First-principles data

We ran AM05 on SnSi4Ge5 (I-4) (-0.5% uniaxial strain along [001]) and found that its hole mass (harmonic mean over directions) is 0.127 m_e. We ran LDA (VWN) on alpha-aluminum trihydride and found that its hole mass (harmonic mean over directions) is 1.028 m_e. When a sheet of Cd2MgCl6 (P-31m) (2-layer slab) is calculated with GLLB-SC (remark: doubtful), the hole mass (harmonic mean over directions) is 1.482 m_e. We ran DFT-LDA on HgZn5Te6 (P3m1) and found that its hole mass (harmonic mean over directions) is 0.191 m_e. We ran r2SCAN meta-GGA on BaLiAs (P-6m2) (at 1.5 GPa) and found that its hole mass (harmonic mean over directions) is 0.230 m_e. We ran MS2 on MgZnSSe (P3m1) and found that its hole mass (harmonic mean over directions) is 0.575 m_e. We ran DFT (PBEsol) on cadmium selenogallate (CdGa2Se4) (I-4) (at the lattice parameters of CdGa2S4) and found that its hole mass (harmonic mean over directions) is 0.229 m_e. When B8P7N (P3m1) is calculated with DFT (PBEsol), the hole mass (harmonic mean over directions) is 0.368 m_e, the shear modulus (Hill average) is 170.5 GPa, the Young's modulus (Hill average) is 389.8 GPa, the highest zone-centre vibration of the computed cell is 853.6 cm⁻¹, the energy of mixing from BN and BP in the P63mc structure is 168.0 meV/atom and the Poisson's ratio (Hill average) is 0.143. When stishovite (silicon(IV) oxide) (P42/mnm) is calculated with DFT (PBE), the hole mass (harmonic mean over directions) is 1.273 m_e. We ran DFT (PBEsol) on KSe3Br (R3m) (remark: doubtful) and found that its hole mass (harmonic mean over directions) is 1.917 m_e. We ran DFT (PBEsol) on LiI (Fm-3m) (+1.5% biaxial strain in the (001) plane, other dimensions held) (remark: doubtful) and found that its hole mass (harmonic mean over directions) is 0.666 m_e. When cubic barium metatitanate is calculated with r2SCAN meta-GGA (remark: doubtful), the hole mass (harmonic mean over directions) is 1.191 m_e. We ran WC on fluorite-type strontium difluoride and found that its hole mass (harmonic mean over directions) is 2.132 m_e. When moschelite (HgI) (I4/mmm) (at 3 GPa) is calculated with rev-vdW-DF2, the hole mass (harmonic mean over directions) is 0.345 m_e. We ran PBE+D4 on magnesite (MgCO3) (R-3c) (+0.5% biaxial strain in the (0001) plane) and found that its hole mass (harmonic mean over directions) is 3.650 m_e, its energy relative to the unstrained cell is 0.426 meV/atom and its mean in-plane stress, positive in tension is 1.358 GPa. We ran TPSS on sphalerite (zinc monosulfide) ((001)-plane biaxial strain: -1.5%) and found that its hole mass (harmonic mean over directions) is 0.393 m_e, its energy relative to the unstrained cell is 4.340 meV/atom and its mean in-plane stress, positive in tension is -1.341 GPa. Measurements on unstrained ZnS (zincblende, F-43m) find a hole mass of 0.59 m_e (300 K). When Nb2Pd3S8 (Pbam) is calculated with BLYP, the hole mass (harmonic mean over directions) is 0.815 m_e. We ran DFT (PBEsol) on zinc-blende cadmium(II) telluride ((001)-plane biaxial strain: -2.4%) and found that its hole mass (harmonic mean over directions) is 0.133 m_e, its shear modulus (Hill average) is 13.56 GPa, its Young's modulus (Hill average) is 36.94 GPa, its energy relative to the unstrained cell is 5.407 meV/atom and its mean in-plane stress, positive in tension is -1.032 GPa. Experiment gives unstrained CdTe (F-43m) a hole mass of 0.72 mₑ (of the heavy hole) and a shear modulus of 14.2 GPa. Experiment gives unstrained CdTe (zincblende, F-43m) a Young's modulus of 37 GPa. We ran GLLB-SC on matlockite (PbFCl) (P4/nmm) and found that its hole mass (harmonic mean over directions) is 1.058 m_e. We ran DFT (PBEsol) on GaScLuN3 (I4mm) and found that its hole mass (harmonic mean over directions) is 0.335 m_e. When Cd4Al6O12S (I-43m) (-1% uniaxial strain along [111]) is calculated with DFT (PBE) (remark: doubtful), the hole mass (harmonic mean over directions) is 5.438 m_e. We ran DFT (PBE) on SrGaSnH (P3m1) and found that its hole mass (harmonic mean over directions) is 0.054 m_e. When zinc-blende boron monophosphide is calculated with PBEsol+D3(BJ), the hole mass (harmonic mean over directions) is 0.276 m_e. We ran PBE+D4 on AgK5S3 (P-62m) (remark: doubtful) and found that its hole mass (harmonic mean over directions) is 4.449 m_e.